Simulation summary

| Formula | Symmetry | Case | measured | Method | Remark | Result |
|---|---|---|---|---|---|---|
| AlO5ScSr2 | Cmc2_1 | T = 600 K | - | r2SCAN meta-GGA | - | lattice thermal conductivity (a) 4.6 W/(m K); lattice thermal conductivity (b) 1.8 W/(m K); lattice thermal conductivity (c) 1.8 W/(m K) |
| cubic ClNaO3 | - | - | shear modulus = 13.56 GPa (cubic, 298 K, Hill average of single-crystal constants, resonance), Poisson's ratio = 0.271 (cubic, 298 K, Hill average of single-crystal constants, ultrasonic pulse), C11 = 49.2 GPa (cubic, single crystal, 298 K), C12 = 13.89 GPa (298 K, ultrasonic pulse superposition) | r2SCAN+D4 | - | isotropic shear modulus 16.4 GPa; isotropic Young's modulus 42.1 GPa; isotropic Poisson's ratio 0.284; elastic constant C11 62.3 GPa; elastic constant C12 17.6 GPa; elastic constant C13 17.6 GPa |
| CdF6K2 | Fm-3m | at the lattice parameters of Rb2CdF6 | - | PET-MAD-S 1.6 (machine-learned potential) | - | lowest optical phonon at the zone centre (negative if imaginary) -40.52 cm⁻¹ |
| BiCuIrO6 | Pc | - | - | r2SCAN meta-GGA | - | distance to the next valence band of its spin 0.00 eV |
| C2F3N | P21/c | at 1.5 GPa | - | DFT-LDA | - | volume 11.3 Å³/atom |
| Ba3NaO6Ta | R-3c | nitrogen at the oxygen position, in the growth regime where the defect forms most readily | - | r2SCAN with HSE06 band edges | further charges may be stable | formation energy with Fermi level in mid gap 1.57 eV |
| (101)-oriented BHf4N3 surface | C2/m | - | - | r2SCAN meta-GGA | - | surface energy 1.69 J/m2 |
| BaGa2IrMg | P4/mmm | - | - | r2SCAN meta-GGA | - | electrons per atom (filled shells, Ga 4p) 2.5; band centre from the Fermi level (filled shells, Ga 4p) -2.90 eV |
| Ge4SeS3 | P-1 | interstitial S, in the growth that favours it most | - | r2SCAN+rVV10 with HSE06 band edges | further charges may be stable | formation energy with Fermi level at valence band top (charge +2) 1.53 eV; formation energy with Fermi level at valence band top (charge +1) 1.61 eV; formation energy with Fermi level at valence band top (charge 0) 1.82 eV; formation energy with Fermi level at valence band top (charge -2) 3.79 eV |
| Na3O4P | I-42m | - | - | HSE06 hybrid DFT | - | calculated band gap 5.70 eV |
| Ag2As2O7 | Fd-3m | - | - | r2SCAN meta-GGA | without LO-TO splitting | top optical phonon 777 cm-1 |
| AgSb2Sr | P4/nmm | - | - | r2SCAN+rVV10 | - | states at the Fermi level per eV per atom of its element (Sr 4d) 0.38; states at the Fermi level per eV per atom of its element (Ag 4d) 0.16; states at the Fermi level per eV per atom of its element (Sb 5s) 0.025; states at the Fermi level per eV per atom of its element (Sb 5p) 0.79 |
| Ir7Sc3Si4 | C2/m | - | - | r2SCAN meta-GGA | - | absorption of a small sphere in water (400 to 700 nm) 13 μm²/μm³; absorption of a small sphere in water (700 to 1350 nm) 4.4 μm²/μm³ |
| C9H10CeNO12 | P-1 | - | - | r2SCAN+rVV10 | - | electron mass within layers 5.2 m_e; electron density of states mass 6.9 m_e; effective density of conduction states at 300 K 4.5e+20 per cm³; distance to the next conduction band of its spin 0.16 eV; hole density of states mass 24 m_e; effective density of valence states at 300 K 3e+21 per cm³ |
| SrGe3Se4 | Pm | - | - | r2SCAN+rVV10 | - | field gradient Vzz (Sr) 4.76 ×10²¹ V/m²; field gradient's asymmetry (Sr) 0.84; quadrupole coupling size (Sr) 35.1 MHz; highest NQR line (Sr) 5.50 MHz |
| SrCaZnAsP | Cmc21 | - | - | HSE06+SOC | - | undoped carriers of each sign (900 K) 7.7e+15 per cm³ |
| YScS3 | Pnma | - | - | r2SCAN meta-GGA | - | highest phonon frequency 396 cm-1; highest longitudinal phonon frequency at gamma 396 cm-1; mean phonon frequency 209 cm-1; Debye temperature of the mean phonon frequency 401 K; widest phonon gap 0 cm-1; zero point energy 38.9 meV/atom |
| AlC2Ge13 | P1 | widely separated impurity pair | - | HSE12s | - | density of states within about 0.4 eV of the Fermi level 0.121 states/eV per atom |
| As5GeSc6 | C2/m | - | - | r2SCAN meta-GGA | - | resistivity times mean free path along worst axis 33.4 ×10⁻¹⁶ Ω m² |
| Sc2Hf3ZrN6 | C2/m | - | - | r2SCAN meta-GGA | - | elastic constant (C44) 193 GPa; elastic constant (C55) 193 GPa; elastic constant (C66) 180 GPa; elastic constant (C15) -22.8 GPa; elastic constant (C25) 23.2 GPa; elastic constant (C35) -0.7 GPa |
| AgIn5S4Se4 | P-42m | T = 300 K | - | r2SCAN+rVV10 | - | median speed (heat carriers along the best direction) 1.1 km/s; median lifetime (heat carriers along the best direction) 11 ps |
| AsC2GeMn4 | P-6m2 | - | - | r2SCAN meta-GGA | - | energy of formation -0.04 eV/atom |
| amorphous Ta2O5-TiO2 (45 mol% TiO2, balance Ta2O5) | - | - | - | r2SCAN+rVV10 | a learned potential made the glass; this method failed its lab check; its conductivities tend to be low | Allen-Feldman thermal conductivity at 300 K 0.730 W/(m K); thermal diffusivity at 300 K 0.318 mm²/s |
| PdRuSi2Y | I-4m2 | - | - | r2SCAN meta-GGA | - | absorption of a small sphere in water (400 to 700 nm) 21 μm²/μm³; absorption of a small sphere in water (700 to 1350 nm) 5.1 μm²/μm³ |
| GaAlTe3 | Cc | Al vacancy | - | HSE06 hybrid DFT | - | transition level above valence band (-1/-2) 1.20 eV; transition level below conduction band (-1/-2) 0.20 eV; transition level above valence band (-2/-3) 1.29 eV; transition level below conduction band (-2/-3) 0.11 eV |
| Ag3PtTa2 | R-3m | - | - | DFT-LDA | - | density of states within about 0.2 eV of the Fermi level 1.334 states/eV per atom |
| C12H20O5 | C2 | - | - | r2SCAN+rVV10 | - | mean Bader basin volume (C) 7.9 Å³; mean Bader basin volume (H) 5.9 Å³; mean Bader basin volume (O) 15.0 Å³ |
| tetragonal SnO2(100) on a cubic Ge(110) substrate | - | - | - | r2SCAN+rVV10 with HSE06 band edges | - | valence offset (film less substrate) -3.31 eV; conduction offset (film less substrate) -1.13 eV |
| Ga2AlBSb4 | P-42m | - | - | B3PW91 | - | calculated band gap 0.92 eV |
| Ge3Pt4Si | Pm | - | - | revTPSS | - | density of states within about 0.2 eV of the Fermi level 0.248 states/eV per atom |
| Ca2O4Zr | Pbam | zirconium-on-calcium antisite defect | - | r2SCAN with HSE06 band edges | further charges may be stable | zero phonon line (hole capture at charge +1) 4.48 eV; relaxation energy (hole capture at charge +1) 0.97 eV; mean phonon energy (hole capture at charge +1) 67 meV; lower bound on the Huang Rhys factor (hole capture at charge +1) 14.5; classical barrier to nonradiative capture (hole capture at charge +1) 3.17 eV; emission peak if radiative (hole capture at charge +1) 3.51 eV |
| FeMnNbSc | P4_2/mmc | - | - | r2SCAN meta-GGA | - | net moment 0.59 μB/atom |